First-principles data

CdHgZn2Te4 (I-4) was studied in DFT-r2SCAN, where its directionally averaged hole effective mass (harmonic mean) equals 0.168 mₑ.
zircon-type lutetium(III) phosphate (I4$_1$/amd) (6 GPa) was studied in DFT-HSE06, where its theoretical bandgap equals 8.32 eV. In the lab, LuPO4 (I41/amd) at ambient pressure shows an optical gap of 8.6 eV (host exciton creation energy).
Within r2SCAN+rVV10, AsCa$_4$ClTe$_2$ (P2/m) is found to have a mean Bader charge on calcium atoms of 1.47 e, a mean Bader charge on arsenic atoms of -2.02 e, a mean Bader charge on tellurium atoms of -1.47 e and a mean Bader charge on chlorine atoms of -0.92 e.
Within DFT-r2SCAN, CaNi$_3$P$_2$ (C2/m) is found to have a theoretical bandgap of 0.00 eV.
Within r2SCAN+U, Ba2CaFeO6 (Fm-3m) is found to have a Ba 5p orbital occupancy per atom of 5.9, an occupied Ba 5p band centre relative to E$_F$ of -10.57 eV, a Fe 3d orbital occupancy per atom of 5.6, an occupied Fe 3d band centre relative to E$_F$ of -5.22 eV, an O 2p orbital occupancy per atom of 5.1 and an occupied O 2p band centre relative to E$_F$ of -1.90 eV.
Within BEEF-vdW, CuLaSb (P-6m2) is found to have an enthalpy of formation of -0.76 eV per atom.
The (010) surface of In3AsSb2 (C2/m) (8.9 Å film) was studied in optB88-vdW, where its work function equals 4.42 eV.
Within DFT-PBEsol, TaMnCoAl (F-43m) is found to have a polycrystalline longitudinal sound velocity of 6.192 km s⁻¹, a S-wave velocity of the polycrystalline material of 3.531 km s⁻¹ and a Debye temperature from elastic constants of 500.9 K.
Within r2SCAN with spin–orbit coupling, p-type transport in potassium metaborate (R-3c) is found to have a S at carrier concentration 1e+18 cm⁻³ and T = 300 K of 655 μV K⁻¹, a S at carrier concentration 1e+19 cm⁻³ and T = 300 K of 457 μV K⁻¹, a S at carrier concentration 1e+20 cm⁻³ and T = 300 K of 263 μV K⁻¹ and a S at carrier concentration 1e+21 cm⁻³ and T = 300 K of 94 μV K⁻¹.
LaOP (P2$_1$/m) was studied in DFT-r2SCAN, where its net magnetization equals 0.00 μ_B/atom.
Within DFT-r2SCAN, NiPd$_9$Zn$_2$ (P4/mmm) is found to have a net magnetization of 0.20 μ_B/atom.
Within HSE06 with spin–orbit coupling, mobile electrons in CdCu$_2$S$_3$SiTe (Cm) is found to have a maximum power factor divided by relaxation time at 300 K of 2.7 ×10¹⁰ W/(m K² s), a maximum power factor divided by relaxation time at 600 K of 10 ×10¹⁰ W/(m K² s) and a maximum power factor divided by relaxation time at 900 K of 21 ×10¹⁰ W/(m K² s).
Within DFT-PBEsol, a LaPd$_5$(10-11) slab (P6/mmm) is found to have a surface energy per unit area of 1.63 J/m^2.
CaGaSc (P4/nmm) was studied in DFT-r2SCAN, where its imaginary part of the dielectric constant due to interband transitions at 3 eV equals 11 and its imaginary part of the dielectric constant due to interband transitions at 5 eV equals 4.8.
C$_{12}$H$_{23}$PSe (P-1) was studied in DFT-HSE06, where its theoretical E$_g$^dir equals 5.14 eV and its theoretical E$_g$ (with SOC) equals 5.05 eV.
Within r2SCAN+rVV10, orthorhombic Sb$_2$Se$_3$(100) with a 3C-Ag(110) overlayer (remark: this method failed a lab check: work of separation) is found to have a W$_{sep}$ of 0.76 J/m^2.